DFT results

PBEsol+D3(BJ) run on Be6S5O [#157], ε_biax = +0.8% in the (0001) plane finished: calculated energy gap = 3.26 eV
GW (G0W0 from r²SCAN) run on Ca4SbAsO [#107] finished: calculated energy gap = 2.45 eV
PBEsol run on KSrCO3F [#187], ε_biax = -1% in the (0001) plane finished: calculated energy gap = 4.19 eV [experiment: unstrained KSrCO3F (P-6m2): optical gap = 6.36 eV (single crystal, UV transmission cut-off wavelength)]
HSE06 run on TiMo2Si3C6 [#156] finished: calculated energy gap = 0.00 eV
r²SCAN+U run on MnSe3O9 [Cc] finished: calculated energy gap = 2.24 eV
HSE06 run on CuCoGaF6 [#163] finished: calculated energy gap = 2.24 eV
PBEsol run on γ-CsPbI3 [#62] finished: calculated energy gap = 2.38 eV
GLLB-SC run on AlS [#58] finished: calculated energy gap = 3.33 eV